At the r²SCANh level, CuOSeY (#129) shows a volume of 16.4 Å³ per atom.

According to r²SCAN, Tl6PoO12 (R-3) has a volume of 14.0 Å³ per atom.

At the PBEsol level, full-Heusler Ni$_2$SnTi (under 2 GPa pressure) shows a volume of 13.6 Å³ per atom. Experiment gives Ni2SnTi (Fm-3m) at ambient pressure a volume of 14.11 Å³/atom (diffraction).

At the r²SCAN level, LaNb$_4$O$_6$ (#123) shows a volume of 12.7 Å³ per atom.